Simulation summary

TiRu2Ta [P4/mmm]
functional: DFT-PBEsol
remark: without LO-TO splitting
top optical phonon: 249 cm⁻¹

NaH₂F₃ [P2₁/m]
functional: DFT-PBE
volume: 12.6 Å³ per atom

WSrK₂O₅ [C2]
functional: DFT-r2SCAN
volume: 18.0 Å³ per atom

MnFePBr [Pmm2], sheet, 4 layers
functional: rVV10
cleavage energy: 0.56 J/m²

NaCl (sodium chloride)
functional: GW (G0W0@LDA)
theoretical band gap: 8.08 eV
observed: band gap 9.0 eV (approximate value)

Mo3W [Fm-3m]
functional: DFT-PBE
density of states within about 0.4 eV of the Fermi level: 0.585 states/eV per atom

NiAs-type CuSn, -1.2% biaxial strain parallel to (0001)
functional: DFT-PBEsol
resistivity times mean free path, ρλ (in the basal plane): 8.373 10⁻¹⁶ Ω m²
resistivity times mean free path, ρλ (along c): 10.42 10⁻¹⁶ Ω m²
energy relative to the unstrained cell: 3.386 meV/atom
mean in-plane stress, positive in tension: -2.372 GPa

Y2BiThO4 [P4/mmm]
functional: r²SCAN+rVV10
least plasma energy over polarisations: 0.08 eV
share of sunlight that a flat surface absorbs: 54 %
plasmonic quality −ε1/ε2 at 633 nm: 0.00
reflectance at 633 nm: 41 %

Y₂C (diyttrium carbide) [R-3m], +4.5% biaxial strain in (0001), no Poisson relaxation
functional: DFT-PBEsol
resistivity at 300 K: 77.3 μΩ cm
observed: unstrained Y2C (R-3m): resistivity 446 μΩ cm (293 K)

Ca2EuWO6 [R3]
functional: DFT-r2SCAN
volume: 13.4 Å³ per atom

CaHg2 [P6/mmm]
functional: DFT-r2SCAN
volume: 25.2 Å³ per atom

ScRbO₂ [P6₃/mmc]
functional: DFT-HSE06
remark: without LO-TO splitting
top optical phonon: 611 cm⁻¹

RuRhAl2 [P4/mmm]
functional: DFT-r2SCAN
density of states within about 0.2 eV of the Fermi level: 0.336 states/eV per atom
mean Fermi velocity: 6.632 10⁵ m/s

Hg2SSe [Cm]
functional: WC
theoretical band gap: 0.00 eV

ZnSe2 [P-421m]
functional: r²SCAN+D4
theoretical excess of a free layer's least direct gap over its band gap: 0.56 eV
depth of a free layer's highest filled level below the vacuum's: 5.94 eV
step in the vacuum level across a free layer: 0.00 eV
theoretical excess of a free layer's band gap over the crystal's: 0.47 eV
net moment of a free layer: 0 μB per nm²

Cd₂ZrSc [Pm-3m]
functional: DFT-r2SCAN
Fermi velocity: 3.07 10⁵ m/s

YAP (yttrium orthoaluminate)
functional: DFT-r2SCAN
energy of formation: -3.64 eV per atom
observed: formation enthalpy -1813.4 kJ/mol (perovskite, 298 K)

TaBaLiO₄ [I-4]
functional: DFT-HSE06
theoretical band gap: 6.31 eV

double perovskite Ba2ScNbO6 [Fm-3m]
functional: Slack's formula on r²SCAN's elastic constants
lattice thermal conductivity at 300 K by Slack's formula: 23.4 W/(m K)

ThLuO₃I [P4/nmm]
functional: DFT-HSE06
theoretical least direct gap: 4.66 eV

AuPdRa₂ [Fm-3m]
functional: DFT-r2SCAN
density: 9.52 g/cm³
cohesive energy: 3.15 eV/atom
states at Fermi level: 0.468 per eV per atom

PbSrK₂ [P6₃/mmc]
functional: DFT-HSE06
theoretical band gap: 0.00 eV

Hf₇Ge₃O₂₀ [I4₁/a]
functional: DFT-HSE06
energy of formation: -3.04 eV per atom

CaAu4Al8 [I4/mmm]
functional: DFT-r2SCAN
volume: 17.4 Å³ per atom

Be₈Ni₄Sc [I4/mmm]
functional: DFT-r2SCAN
volume: 10.0 Å³ per atom

antifluorite sodium selenide, uniaxial strain ∥ [001]: -1.5%
functional: DFT (LDA)
energy relative to the unstrained cell: 0.900 meV/atom
uniaxial stress, positive in tension: -0.620 GPa

beta-magnesium arsenide [P-3m1]
functional: DFT (LDA)
shear modulus (Hill average): 26.29 GPa
Young's modulus (Hill average): 68.68 GPa
elastic constant C11: 106.4 GPa
elastic constant C12: 51.43 GPa
elastic constant C13: 30.53 GPa

rock-salt barium telluride, +1% biaxial strain parallel to (001)
functional: MACE-MPA-0 (machine-learned potential)
volume: 45.2 Å³ per atom
observed: unstrained BaTe (Fm-3m): volume 42.62 Å³/atom (diffraction)

Mg5As3H [P-43m]
functional: r²SCAN+rVV10
volume: 21.1 Å³ per atom

scheelite-type calcium tungstate
functional: DFT-PBEsol
bulk modulus: 81 GPa
observed: bulk modulus 78 GPa

Sn₂Hf₃ScB₄ [P3m1]
functional: DFT-r2SCAN
net moment: 0.00 μB per atom

Sn₃Ge₂O₁₀ [P2₁/c], compare: mixture
functional: DFT (LDA)
volume in LDA: 10.56 Å³ per atom
formation energy in LDA: -1.947 eV per atom